DFT results

(001) α-Hf2O9P2 surface, top layer HfO3, then OP | r²SCAN | surface energy 0.90 J/m²
Au(111) coating on MoO3(100) | r2SCAN+rVV10 | spacing 2.65 Å
CaMn2O4 in P2_1/c, no. 14 | r2SCAN+U | net magnetic moment 0.00 μB per atom
BiLa3O in R-3m, no. 166, substitutional boron impurity at the oxygen site (B_O), 1 in every 7 substituted | GGA-PBEsol | substitution energy 5.99 eV
AuBr3Rb in C2/m, no. 12 | r2SCAN+rVV10 | volume 32.4 Å³ per atom [lab value: volume 33.93 Å³/atom (diffraction)]
Ca4Pt2Zn3 in C2/m, no. 12 | r²SCAN | states at the Fermi level 0.47 per eV per atom
IrS3Sn in P2_1/m, no. 11 | r2SCAN+rVV10 | bulk modulus 50 GPa
La4Zn3 in R-3m, no. 166 | r²SCAN | nearest neighbours (La–Zn) 3.16 Å
BaSrTiRuO6 in F-43m, +4.5% uniaxial strain along [111], other dimensions held | r²SCAN | net magnetic moment 0.20 μB per atom
Ca5Au2 in C2/c, (001) surface, 3.8 Å film | r²SCAN | surface energy 0.63 J/m²
(001) LaN5Si3 surface in P2_12_12_1, no. 19, top layer N, then LaSiN, from the bulk band edges | HSE | surface ionization energy 5.74 eV
crystalline W3AlC4 on amorphous HfO2 with 7 O/nm² between them | r²SCAN (remark: a learned potential made the glass; this method failed its lab check) | effective work function 4.279 eV
Ba2Bi2Zn in Cmc2_1, no. 36 | HSE | formation energy -0.87 eV per atom
FeBr3 in R-3 | r2SCAN+U+rVV10 and HSE06 | electronic permittivity 5.05 | ionic permittivity 4.06 | refractive index 2.25 | birefringence 0.340 | reflectance below the gap 0.147 | electronic polarisability 15.1 Å³ per formula unit
MgO6PbVZn in R3, no. 146 | GGA-PBEsol | density of states within about 0.2 eV of the Fermi level 0.375 states/eV per atom
AgCaSbTe3 in P2_1/m, no. 11, substitutional lithium impurity at the calcium site (Li_Ca) | HSE | transition level above valence band (0/-1) 0.00 eV | transition level below conduction band (0/-1) 1.22 eV
C15 Fe2Hf | r²SCAN | mean energy of a set of vacancies 3.19 eV
KNaSmNbO5 in P4/nmm, at 300 K | r²SCAN | frequency below which heat is carried in 100 nm grains (50%) 61 cm-1 | frequency below which heat is carried in 100 nm grains (90%) 378 cm-1
BaPt2Sb2 in P2_1/m, no. 11 | r²SCAN | states at Fermi level with spin-orbit coupling 0.53 per eV per atom
Tl(0001) coating on ThO2(111) | r2SCAN+rVV10 (remark: this method failed a lab check: a work of adhesion's change between two substrates) | work of separation 0.50 J/m² | work of adhesion (at most twice the metal's surface energy) 0.50 J/m² | contact angle 87 degrees
LaMnCoGe2 in I-4m2 | r²SCAN | field gradient Vzz (La) -1.43 ×10²¹ V/m² | field gradient's asymmetry (La) 0.00 | quadrupole coupling size (La) 7.12 MHz | highest NQR line (La) 1.53 MHz | field gradient Vzz (Mn) -0.70 ×10²¹ V/m² | field gradient's asymmetry (Mn) 0.00
Y3Mg2RhIr2Sn in Amm2 | r²SCAN | unscreened plasma energy of free electrons 3.01 eV | least unscreened plasma energy over polarisations 2.16 eV | lowest plasmon 14.43 eV | plasmonic quality −ε1/ε2 at 633 nm 0.04 | sunlight absorbed by an opaque piece 42 % | daylight through a 10 nm film 25 %
O8PuSrV2 in I-4m2, no. 119 | r²SCAN | electron density of states mass 5.5 m_e | effective density of conduction states at 300 K 3.3e+20 per cm³ | distance to the next conduction band of its spin 0.04 eV | distance to the conduction bottom of the other spin 0.97 eV | hole mass 8.8 m_e | hole density of states mass 9.4 m_e
CsYbI3 in Pnma, (001) surface, 16.6 Å film | HSE (remark: 4f levels left out) | calculated band gap 4.73 eV